Computed values

Experimentally, Ga3Sc5 (P63/mcm) has a formation enthalpy of -475 kJ/mol (by high-temperature direct synthesis calorimetry). We ran SCAN on Ga3Sc5 [P63/mcm] and found that its formation energy from the elements is -0.6 eV/atom.

We ran HSE06 + SOC on positive charge carriers (holes) in Mg2TeS [I-42d] and found that its thermoelectric power (TEP) at 600 K with doping of 1e+18 per cubic centimetre is 761 μV/K, its thermoelectric power (TEP) at 600 K with doping of 1e+19 per cubic centimetre is 562 μV/K, its thermoelectric power (TEP) at 600 K with doping of 1e+20 per cubic centimetre is 366 μV/K and its thermoelectric power (TEP) at 600 K with doping of 1e+21 per cubic centimetre is 182 μV/K.

We ran SevenNet-0 (machine-learned potential) on MgBa3O [Pm-3m] (+1% isotropic strain within the (001) plane) and found that its min. optical phonon freq. at Γ (imag. as negative) is 51.21 1/cm.

When ZrCr2Te4 [P21/m] is calculated with r2SCAN+rVV10, with faces that a learned potential relaxed and DFT didn't, the E_form of a 5 nm particle from MLFF-relaxed slabs not re-relaxed in DFT is -0.532 eV/atom.

We ran r²SCAN on In2Pd2Ca [P21/m] and found that its compression modulus is 77 GPa.

We ran r²SCAN on Al5Rh2 [P63/mmc] and found that its largest phonon frequency in the Brillouin zone is 454 1/cm, its phonon band center is 240 1/cm, its equivalent Debye temperature for the first phonon frequency moment is 460 K, its width of the largest phonon bandgap is 21 1/cm, its zero-point energy is 44.6 meV per atom and its gravimetric heat capacity at constant volume (298 K) is 0.453 J/g·K.

We ran r2SCAN + SOC on electron transport in thallium aluminum molybdate (TlAlMo2O8) [P-3m1] and found that its maximum PF/τ at 300 K is 21 ×10¹⁰ W/(m K² s), its maximum PF/τ at 600 K is 25 ×10¹⁰ W/(m K² s) and its maximum PF/τ at 900 K is 23 ×10¹⁰ W/(m K² s).

We ran r²SCAN on LiTa3O8 [P21/c] and found that its calculated bandgap energy is 4.2 eV.

We ran r²SCAN on MoWTa2 [P4/mmm] and found that its average Bader volume per Ta atom is 15.1 Å3, its average Bader volume per W atom is 19.1 Å3 and its average Bader volume per Mo atom is 17.6 Å3.

When PdNi3Sr2As4 [P-4m2] is calculated with r²SCAN, the formation energy from the elements is -0.7 eV/atom.

We ran AM05 on GaAl3C2O2 [Fmm2] (uniaxial strain ε = +1.6% along [010]) and found that its calculated bandgap energy is 1.0 eV.

When gadolinium niobate (GdNbO4) [P2/c] is calculated with PBEsol, the min. optical phonon freq. at Γ (imag. as negative) is 113.2 1/cm.